Calculated properties

Crystal, Symmetry, Case, experiment, Theory, Remark, Result
CuAu₈Zn₂, C2/m, -, -, r²SCAN, -, reflectance (450 nm) 49 %; reflectance (550 nm) 68 %; reflectance (633 nm) 85 %; reflectance (650 nm) 87 %
C₁₆H₁₃ClO₃, P1̄, -, -, r²SCAN+rVV10, -, nearest neighbours (C–H) 1.08 Å; nearest neighbours (C–O) 1.23 Å; nearest neighbours (C–C) 1.38 Å; nearest neighbours (C–Cl) 1.74 Å
Au₂NiAl, P4/mmm, -, -, r²SCAN, -, colour CIELAB (L*) 80; colour CIELAB (a*) -6; colour CIELAB (b*) -3; colour CIELAB (C*) 6
In₂O₃ glass, -, "germanium incorporated on the indium site (Ge(In)), site-averaged", -, HSE06, this method failed its lab check; a learned potential made the glass; only 2 of 6 sites gave a value, transition level above valence band (+1/-1) 2.91 eV; transition level below conduction band (+1/-1) -0.85 eV
LiTaN₂, I4̄2d, -, -, MS-B86bl, -, electron effective mass 0.53 m_e
Sc₈Te₄Se₃S, R3̄m, -, -, r²SCAN, -, states at Fermi level with spin-orbit coupling 0.43 per eV per atom
BiP₂O₇, P2₁, -, -, r²SCAN, -, resistivity times mean free path along worst axis 477 ×10⁻¹⁶ Ω m²
amorphous Si61Al39 oxynitride with 42% N, -, -, -, r²SCAN+rVV10, a learned potential made the glass; this method failed its lab check; its conductivities tend to be low, Allen-Feldman thermal conductivity (100 K) 0.483 W/(m K); Allen-Feldman thermal conductivity (150 K) 0.753 W/(m K); Allen-Feldman thermal conductivity (200 K) 0.957 W/(m K); Allen-Feldman thermal conductivity (250 K) 1.11 W/(m K); Allen-Feldman thermal conductivity (400 K) 1.38 W/(m K); Allen-Feldman thermal conductivity (500 K) 1.47 W/(m K)
In₂Sn₅, Immm, -, -, r²SCAN, -, volume 27.6 Å³/atom
TlRe₃Se₄Cl₂, P1̄, "chlorine vacancy (V(Cl)), most favourable growth environment for this defect, position 2i, (x, y, z) = (0.08, 0.92, 0.24)", -, r²SCAN+rVV10 with HSE06 band edges, -, formation energy with Fermi level in mid gap 1.16 eV
swedenborgite NaBe₄SbO₇, -, -, -, r²SCAN, -, static dielectric constant 9.8
Rb(H₂SeO₃)(HSeO₃), P2₁2₁2₁, -, "a = 5.919, b = 6.252, c = 17.951 Å (diffraction, on the paper's own axes)", vdW-DF2, -, lattice constant a 6.037 Å; lattice constant b 6.475 Å; lattice constant c 18.132 Å